Au3F8 in P21/c, No. 14 / r²SCAN+rVV10 / cell volume per atom: 14.0 A^3/atom [expt.: volume 14.71 Å³/atom (diffraction)]
Ta2NiPt in Pmm2, No. 25, P = 2 GPa / PET-OMAD-S (machine-learned potential) / cell volume per atom: 14.9 A^3/atom
ZnC4H4Se4 in C2, No. 5 / r2SCAN meta-GGA / cell volume per atom: 18.8 A^3/atom
Heusler Co2MnSn / r²SCAN+rVV10 / cell volume per atom: 13.0 A^3/atom [expt.: volume 13.57 Å³/atom (diffraction)]
Sr3PbBr6Cl2 in C2/m, No. 12 / r²SCAN+rVV10 / cell volume per atom: 35.3 A^3/atom
Sc2Ru5ZnSi2 in P4/mbm / r2SCAN meta-GGA / cell volume per atom: 14.8 A^3/atom
CsBrF6 in R-3m, No. 166, ε_biax = +0.75% in the (11-20) plane / SG4 / cell volume per atom: 20.5 A^3/atom [expt.: unstrained CsBrF6 (R-3): volume 17.48 Å³/atom (diffraction)]
Rb2GeCl4F2 in C2/m / r²SCAN+rVV10 / cell volume per atom: 24.1 A^3/atom